Computed values

Within HSE06@PBE, the (110) surface of cubic F6K2Si (11.7 Å film) is found to have a theoretical smallest direct gap of 8.855 eV. Experiment gives bulk F6K2Si (Fm-3m) an optical gap of 9.6 eV (powder, 7.3 K, exciton peak in synchrotron VUV luminescence excitation spectrum). Within HSE06@PBE, rhombohedral AuF6K (R-3m) (on the lattice of KAsF6) is found to have a theoretical band gap of 4.38 eV. orthorhombic AuHgMg4 (Pmc2_1) was studied in r2SCAN, from the optical spectrum, where its plasma energy of the free electrons equals 5.95 eV. Within r2SCAN+U, orthorhombic BMg2NiO5 (Pbam) is found to have a largest atomic moment of 1.04 μB, a magnetisation of 0.00 T and a lead of parallel spins over the best other order of -8 meV per magnetic atom. Within DFT-PBE, cubic B6La (Pm-3m) (-1.6% biaxial strain in the (001) plane) is found to have a density of states within about 0.2 eV of the Fermi level of 0.128 states/eV per atom, an energy relative to the unstrained cell of 8.561 meV/atom and a mean in-plane stress, positive in tension of -8.497 GPa. ReIrGa2Al2 (F222) was studied in DFT-r2SCAN, where its density equals 11.15 g/cm³, its energy above competing phases equals 16 meV/atom and its cohesive energy equals 5.09 eV/atom. The Sn_{Si} defect in orthorhombic GeSiW (Cmcm) (1 in 12) was studied in MACE-MPA-0 (machine-learned potential), where its substitution energy equals 1.83 eV. orthorhombic AsK2Pd (Cmcm) was studied in r2SCAN+rVV10, where its energy of formation equals -0.48 eV per atom. monoclinic Na2O3P (C2/m) was studied in DFT-HSE06, where its theoretical band gap equals 6.10 eV. Within DFT-PBE, La2Be2O4Te (C222) is found to have a density of 5.79 g/cm³, an energy above competing phases of 253 meV/atom and a cohesive energy of 6.06 eV/atom. Within PET-OMAD-S (machine-learned potential), AlB2-type B2V (P6/mmm) (at 15 GPa) is found to have a volume of 7.3 Å³ per atom. Experimentally, B2V (P6/mmm) at ambient pressure has a volume of 7.93 Å³/atom (295 K, diffraction). Within DFT-HSE06, cubic P2Si is found to have a density of 3.24 g/cm³. Within Boltzmann equation in PET-MAD, on a structure that the potential relaxed and DFT didn't, orthorhombic AgGe4K3 (Pmmn) (temperature: 300) is found to have a share of the lattice thermal conductivity that is tunnelling between modes at 300 K by the Boltzmann equation in a learned potential of 13 %, a share of the heat-carrying phonons' scattering that is by four-phonon collisions at 300 K by the Boltzmann equation in a learned potential of 10 % and a free path beyond which half of the heat is carried at 300 K by the Boltzmann equation in a learned potential of 12.6 nm. antifluorite Rb2S (-1.6% biaxial strain in the (001) plane) was studied in PBE0@PBE, where its theoretical smallest direct gap equals 4.263 eV. Within DFT-r2SCAN, Mg2NiAl (C2/m) is found to have an energy of formation of -0.20 eV per atom. Within DFT-PBE, cubic ClO4Tl (F-43m) is found to have a theoretical smallest direct gap of 4.534 eV.